{"formula": "trigonal NbTaCS2", "sg": "P3m1, #156", "xc": "r2SCAN+rVV10", "energy above hull [meV/atom]": 31, "cohesive energy [eV/atom]": 6.86, "states at Fermi level [per eV per atom]": 0.28, "unenhanced Sommerfeld coefficient [mJ/(mol K²)]": 3.25, "density [g/cm³]": 7.24, "formation energy with spin-orbit coupling [eV/atom]": -1.065}
{"formula": "amorphous (SiO2)0.621(La2O3)0.242(ZrO2)0.137", "xc": "r2SCAN+rVV10", "remark": "a learned potential made the glass", "vibrational entropy at 300 K [k_B per atom]": 2.30, "zero-point energy [meV/atom]": 80.8}
{"formula": "cubic RuVAs", "sg": "F-43m, #216", "xc": "PET-OMAD-S (machine-learned potential)", "lowest optical phonon at the zone centre (negative if imaginary) [cm⁻¹]": 216.6, "mean linear thermal expansion coefficient at 300 K [10⁻⁶/K]": 8.241, "mean Grüneisen parameter at 300 K": 1.905, "heat capacity at constant pressure at 300 K [J/(mol K)]": 69.51, "entropy at 298.15 K [J/(mol K)]": 83.85}
{"formula": "Ti3Cu3Sb4", "sg": "P-3m1", "xc": "PET-MAD, harmonic, at constant volume, on a structure that the potential relaxed and DFT didn't", "harmonic heat capacity at 298 K by a learned potential [J/(mol K)]": 237}
{"formula": "orthorhombic RhRu2LaB2", "sg": "Cmmm, #65", "xc": "DFT-r2SCAN", "energy above hull [meV/atom]": 28, "cohesive energy [eV/atom]": 6.29, "states at Fermi level [per eV per atom]": 0.47, "unenhanced Sommerfeld coefficient [mJ/(mol K²)]": 6.66, "density [g/cm³]": 9.51}
{"formula": "rhombohedral Zr5As2Te4", "sg": "R-3m, #166", "xc": "r2SCAN+rVV10", "energy above hull [meV/atom]": 12, "cohesive energy [eV/atom]": 5.35, "states at Fermi level [per eV per atom]": 0.28, "unenhanced Sommerfeld coefficient [mJ/(mol K²)]": 7.4, "density [g/cm³]": 6.91, "formation energy with spin-orbit coupling [eV/atom]": -1.164}
{"formula": "tetragonal Ag3Br4", "sg": "I4_1/amd, #141", "xc": "r2SCAN+rVV10", "energy above hull [meV/atom]": 32, "cohesive energy [eV/atom]": 2.57, "states at Fermi level [per eV per atom]": 0.73, "unenhanced Sommerfeld coefficient [mJ/(mol K²)]": 11.97, "density [g/cm³]": 5.62}
{"formula": "chrysoberyl (Al2BeO4)", "xc": "DFT-r2SCAN", "isochoric heat capacity (50 K) [J/(mol K)]": 2.1, "isochoric heat capacity (100 K) [J/(mol K)]": 16.1, "isochoric heat capacity (200 K) [J/(mol K)]": 65.8, "isochoric heat capacity (298 K) [J/(mol K)]": 103.6, "isochoric heat capacity (600 K) [J/(mol K)]": 150.5, "isochoric heat capacity (1000 K) [J/(mol K)]": 165.2, "measured": "heat capacity 105.4 J/(mol K) (298.15 K, evaluated compilation)"}